{"compound": "K₂Ca₃I₈", "space_group": "No. 12", "method": "r²SCAN+rVV10", "volume [Å³ per atom]": 44}
{"compound": "Sr₂FeAlO₆", "space_group": "No. 123", "method": "r²SCAN+U", "volume [Å³ per atom]": 11}
{"compound": "Sr₂Al₂O₅", "space_group": "No. 14", "method": "r2SCAN", "volume [Å³ per atom]": 14}
{"compound": "Ba₈AgGa₂", "space_group": "No. 12", "method": "r2SCAN", "volume [Å³ per atom]": 45}
{"compound": "MnScPaO₆", "space_group": "No. 149", "method": "r²SCAN+U", "volume [Å³ per atom]": 12}
{"compound": "La₃Zn₂Ga₉", "space_group": "No. 71", "method": "r2SCAN", "volume [Å³ per atom]": 20}
{"compound": "SrPtTeO₆", "space_group": "No. 149", "system": "under biaxial strain of -3% in the (0001) plane", "method": "r2SCAN", "volume [Å³ per atom]": 14}
{"compound": "Ba₂BeP₂", "space_group": "No. 72", "method": "r²SCAN+rVV10", "volume [Å³ per atom]": 26}
{"compound": "Hf₂ZrPbO₈", "space_group": "No. 111", "method": "AM05", "volume [Å³ per atom]": 11}
{"compound": "C6H9NO4", "space_group": "P212121", "experiment": "volume 8.45 Å³/atom (190 K, diffraction)", "method": "r²SCAN+rVV10", "volume [Å³ per atom]": 8}
{"compound": "Ba₂ZnP₂", "space_group": "No. 72", "method": "r²SCAN+rVV10", "volume [Å³ per atom]": 28}
{"compound": "CeV₂O₅", "space_group": "No. 63", "method": "r2SCAN", "volume [Å³ per atom]": 11}
{"compound": "cubic antiperovskite Ba₃SnO", "system": "at p = 6 GPa", "experiment": "Ba3SnO (Pm-3m) at ambient pressure: volume 32.34 Å³/atom (diffraction)", "method": "PBEsol+D3(BJ)", "volume [Å³ per atom]": 27}
{"compound": "Rh₂Pt₃", "space_group": "No. 139", "method": "r2SCAN", "volume [Å³ per atom]": 15}
{"compound": "Sc₂SbO₂", "space_group": "No. 139", "method": "PBEsol", "volume [Å³ per atom]": 16}
{"compound": "Mg₂NbN₃", "space_group": "No. 15", "method": "PET-OMat-S (machine-learned potential)", "volume [Å³ per atom]": 13}
{"compound": "Pb₂TiVO₆", "space_group": "No. 107", "method": "r2SCAN", "volume [Å³ per atom]": 13}
{"compound": "CrAmO₆", "space_group": "No. 5", "method": "r²SCAN+rVV10", "volume [Å³ per atom]": 14}
{"compound": "BiPtS", "space_group": "No. 198", "method": "r²SCAN+rVV10", "volume [Å³ per atom]": 21}
{"compound": "Nb4CuTe8", "space_group": "F-43m", "method": "HSE06", "volume [Å³ per atom]": 26}
{"compound": "Nb₄Ta₃Mo₂", "space_group": "No. 164", "system": "at p = 2 GPa", "method": "PET-OMat-S (machine-learned potential)", "volume [Å³ per atom]": 17}
{"compound": "EuRh2P2", "space_group": "I4/mmm", "method": "r2SCAN", "volume [Å³ per atom]": 16}
{"compound": "RbSrSi2NH6F22", "space_group": "P1", "method": "r2SCAN", "volume [Å³ per atom]": 14}
{"compound": "GeBr₂", "space_group": "No. 43", "experiment": "GeBr2 (P21/c): volume 30.49 Å³/atom (diffraction)", "method": "r²SCAN+rVV10", "volume [Å³ per atom]": 31}
{"compound": "MgHgTe2", "space_group": "P-4m2", "method": "HSE06", "volume [Å³ per atom]": 35}
{"compound": "Ba(IO₃)₂·H₂O", "space_group": "No. 15", "experiment": "volume 14.91 Å³/atom (diffraction)", "method": "PBE", "volume [Å³ per atom]": 16}
{"compound": "CrThAsO6", "space_group": "P-31c", "method": "r²SCAN+U", "volume [Å³ per atom]": 12}
{"compound": "Nb2Ga3", "space_group": "Fdd2", "method": "r2SCAN", "volume [Å³ per atom]": 16}
{"compound": "Pb₂H₂O₂ClBr", "space_group": "No. 156", "method": "MACE-MPA-0 (machine-learned potential)", "volume [Å³ per atom]": 20}
{"compound": "CuGa2AsTe2", "space_group": "I-4m2", "method": "WC", "volume [Å³ per atom]": 26}
{"compound": "ordered Sn₀.₅Ge₀.₂₅Si₀.₂₅", "space_group": "No. 25", "system": "at p = 0.5 GPa", "method": "r2SCAN", "volume [Å³ per atom]": 28}
{"compound": "MgPdGa₃", "space_group": "No. 14", "method": "r2SCAN", "volume [Å³ per atom]": 17}